When monoclinic NbP2 (niobium diphosphide) in C2/m ((001) biaxial strain, ε = -1%) is calculated with DFT (PBEsol), the mean atomic volume is 15 A^3/atom.
We ran DFT (r2SCAN) on monoclinic CaZn(SO4)2 in C2/m and found that its electric field gradient Vzz at Ca is -3.23 ×10²¹ V/m², its η of the EFG at Ca is 0.51, its Ca quadrupolar coupling magnitude is 3.19 MHz, its highest ν_NQR(Ca) is 0.664 MHz, its electric field gradient Vzz at Zn is -3.89 ×10²¹ V/m² and its η of the EFG at Zn is 0.05.
When open-framework silicon (Si24) is calculated with DFT (r2SCAN), the theoretical bandgap is 1.2 eV. Experimentally, it has a band gap of 1.29 eV (powder, optical absorption edge).
We ran r2SCAN+rVV10 on cubic AcH2(111) deposited on trigonal MgBr2(0001) and found that its minimum interfacial distance is 2.99 Å and its interface dipole is -0.0405 eV.
When monoclinic BaGeSe3 in C2/m is calculated with r2SCAN+rVV10, the elastic constant C44 is 15.9 GPa, the elastic constant C55 is 19.1 GPa, the elastic constant C66 is 5.0 GPa, the elastic constant C15 is 5.5 GPa, the elastic constant C25 is -1.0 GPa and the elastic constant C35 is 7.5 GPa.
When rhombohedral Mg2Cd3S3Te2 in R3m is calculated with DFT (r2SCAN) (remark: without LO-TO splitting), the top zone-centre optical mode is 368 cm⁻¹.
We ran DFT (r2SCAN) on a (001)-oriented monoclinic Ta2VC2 surface in C2/m (top layer V, then TaC) and found that its mean in-plane tensile surface stress is 1.2 N/m.
When O substituting for Se (O_Se) in tetragonal Ga2TeSe4 in I4/m (under the most favorable growth conditions for the defect) is calculated with r2SCAN+rVV10 with HSE06 band edges (remark: further charges may be stable), the E_f(q = +1, EF = E_VBM) is 1.24 eV, the E_f(q = 0, EF = E_VBM) is 1.25 eV and the E_f(q = -2, EF = E_VBM) is 5.24 eV.
We ran DFT (r2SCAN) on Ba3YMg4 in P4/mmm and found that its unscreened plasma frequency is 3.08 eV, its root-mean-square Fermi velocity is 4.40 ×10⁵ m/s, its ρλ is 23.6 ×10⁻¹⁶ Ω m², its lowest plasma frequency ωp is 2.28 eV, its largest principal value of ωp is 3.41 eV and its ρ × λ (best axis) is 19.2 ×10⁻¹⁶ Ω m².
When Mg2SiSe4 in Pnma is calculated with r2SCAN shifted to the HSE06 gap, the na(589 nm) is 2.45, the refractive index along the b axis at 589 nm is 2.44 and the index of refraction for c-polarized light (589 nm) is 2.55.
When triclinic K2MoBrCl6 in P1 is calculated with hybrid DFT (HSE06), the theoretical bandgap is 1.3 eV.
When cubic Y2PtPd in Fm-3m is calculated with LDA+SOC, the density of states within about 0.2 eV of the Fermi energy is 0.588 states/eV per atom and the Fermi velocity averaged over the Fermi surface is 6.079 10⁵ m/s.
We ran DFT (r2SCAN) on OII-hafnium dioxide ((001) biaxial strain, ε = -1.2%) and found that its theoretical bandgap is 3.9 eV. In experiments on unstrained HfO2 (monoclinic, P21/c), the band gap is 5.8 eV.
When C substituting for P (C_P) in orthorhombic LaSi2P6 in Cmc21 (4a site (0, 0.16, 0.72), most favorable growth conditions for the defect) is calculated with r2SCAN with HSE06 band edges, the E_f(q = +1, EF = E_VBM) is 2.18 eV, the E_f(q = 0, EF = E_VBM) is 2.03 eV and the E_f(q = -1, EF = E_VBM) is 2.46 eV.
We ran DFT-LDA on trigonal Mo3VSe3Te5 in P3m1 and found that its net spin moment is 0.1 Bohr magnetons per atom.
We ran MACE-MPA-0+D3(BJ) (machine-learned potential) on Mg4Zn3O7 in R-3m (R-3m order with 29% unlike pairs) and found that its energy per atom referenced to the R-3m-ordered phase with 14% unlike pairs is 0.484 meV atom⁻¹.
When the (010) surface of Gd2Cu(SO4)2(TeO3)2 in P-1 (ending in O over O and GdSO2Te, from the bulk band edges) is calculated with hybrid DFT (HSE06), the CBM depth below vacuum is 3.9 eV.
We ran hybrid DFT (HSE06) on tetragonal Pb4SnS3Te2 in I4mm and found that its theoretical bandgap is 0.9 eV.
We ran r2SCAN+rVV10 on hexagonal AlN(11-20) deposited on tetragonal ZnGa2S4(100) and found that its interfacial work of separation is 0.476 J m⁻², its minimum interfacial distance is 2.41 Å and its interface dipole is 0.544 eV.
When tetragonal Ti4CrSi3 in I4/mcm is calculated with DFT (r2SCAN) (remark: metallic, and in good metals electrons carry most of the heat), the B/G is 1.44, the longitudinal wave velocity is 7.64 km s⁻¹, the speed of sound (transverse waves) is 4.58 km s⁻¹, the average sound speed v_avg is 5.07 km s⁻¹, the characteristic Debye temperature Θ is 619 K and the minimum lattice thermal conductivity κ_min is 1.6 W m-1 K-1.
We ran r2SCAN+rVV10 shifted to the HSE06 gap on ThS3 in P21/m and found that its threshold energy for direct absorption of 1 per micrometer is 3.34 eV, its theoretical absorption onset relative to the band gap is 0.50 eV, its threshold energy for direct absorption of 10 per micrometer is 3.82 eV, its absorption coefficient at 589 nm from direct transitions is 0.00 per μm and its ideal PCE at 0.5 μm absorber thickness (direct transitions only) is 2.4 %.
When BaCu4Sb2 in R-3m is calculated with DFT (r2SCAN), the C_abs/V of a small sphere in water (400–700 nm) is 13 μm²/μm³ and the C_abs/V of a small sphere in water (700–1350 nm) is 6.5 μm²/μm³.
We ran DFT (r2SCAN) on monoclinic PuSb3 in C2/m and found that its ΔEf is -0.4 eV/atom.
When HfNiPdAl in P63mc is calculated with DFT (r2SCAN), the mean atomic volume is 16 A^3/atom.